- cubic La2C3 (dilanthanum tricarbide) (I-43d, no. 220): DFT-r2SCAN ΔEf -0.30 eV/atom
- In3GaO6 (R-3): DFT-HSE06 ΔEf -1.69 eV/atom
- trigonal Al3InN3As (P3m1, no. 156): BEEF-vdW ΔEf -0.49 eV/atom
- tetragonal Rh2SrF11 (I4/mcm, no. 140): DFT-r2SCAN ΔEf -2.19 eV/atom
- Lu2PbAt2 (P-3m1): r²SCAN+rVV10 ΔEf -0.94 eV/atom
- AgAlSiTe2Se2 (C2), C2 order with 33% unlike pairs: DFT-HSE06 ΔEf -0.46 eV/atom
- trigonal Bi2TiZr3As2 (P3m1, no. 156): DFT-r2SCAN ΔEf -0.90 eV/atom
- orthorhombic GaRuMg (Cmcm, no. 63): DFT-r2SCAN ΔEf -0.27 eV/atom
- orthorhombic W2TiO7 (Cmmm, no. 65): r²SCAN+U+rVV10 ΔEf -2.29 eV/atom
- orthorhombic FeSbO4 (ferric antimonate) (Pbcn, no. 60): r²SCAN+U ΔEf -1.62 eV/atom
- tetragonal MnCuTlS2 (I-4m2, no. 119): DFT-r2SCAN ΔEf -0.68 eV/atom
- cubic FeRuZrGe (F-43m, no. 216): SevenNet-0 (machine-learned potential) ΔEf -0.42 eV/atom
- rhombohedral Ag6Co (R-3m, no. 166): DFT-PBEsol ΔEf 0.15 eV/atom
- rhombohedral InPd3NiSc (R3m, no. 160): PET-OMat-S (machine-learned potential) ΔEf -0.53 eV/atom
- Cu2ZnSi0.333Ge0.667Te4 (I-42m, no. 121), random-alloy phase: r²SCAN+rVV10 ΔEf -0.20 eV/atom
- cubic Pt2La2O7 (Fd-3m, no. 227): DFT-HSE06 ΔEf -1.97 eV/atom
- CaYSc2 (P4mm): DFT-r2SCAN ΔEf 0.10 eV/atom
- monoclinic Ti8Ni2MgLiN12 (C2/m, no. 12): DFT-r2SCAN ΔEf -1.44 eV/atom
- cubic Al12InMg16 (I-43m, no. 217): DFT-r2SCAN ΔEf 0.00 eV/atom
- cubic TaAlPb2O6 (Fm-3m, no. 225): DFT (LDA) (remark: doubtful: it includes the strain energy of another functional's geometry) ΔEf -2.74 eV/atom
- orthorhombic Co2Tb3Ge3 (Cmcm, no. 63): DFT-r2SCAN ΔEf -0.73 eV/atom
- Sc2Rh4ZnAgB (I4mm): DFT-r2SCAN ΔEf -0.70 eV/atom
- tetragonal Ir4YLa2Ge3 (P-4m2, no. 115): DFT-r2SCAN ΔEf -0.88 eV/atom
- Ni2MnAl (Fm-3m): DFT-r2SCAN ΔEf -0.50 eV/atom [lab value: Ni2MnAl (alloy, Pm-3m): formation enthalpy -128 kJ/mol (high-temperature direct reaction calorimetry)]
- hexagonal GaAg2Co2Sb (P-6m2, no. 187): DFT-PBEsol ΔEf 0.10 eV/atom
- triclinic Au4Se4Br3Cl (P1, no. 1): DFT-HSE06 (remark: doubtful: it includes the strain energy of another functional's geometry) ΔEf -0.20 eV/atom
- triclinic BiAu2AgO (P1, no. 1): r²SCAN+rVV10 ΔEf -0.44 eV/atom
- monoclinic PtNi4Se8 (C2/m, no. 12): DFT-r2SCAN ΔEf -0.30 eV/atom
- trigonal HgZnSe2 (P3m1, no. 156): DFT-HSE06 ΔEf -0.56 eV/atom
- rhombohedral Cu2CaSi (R-3m, no. 166): DFT-PBEsol ΔEf -0.33 eV/atom
- rhombohedral Sc2Se3 (scandium sesquiselenide) (R-3c, no. 167): DFT-r2SCAN ΔEf -1.94 eV/atom
- monoclinic CdP4 (cadmium tetraphosphide) (P21/c, no. 14): revTPSS ΔEf -0.05 eV/atom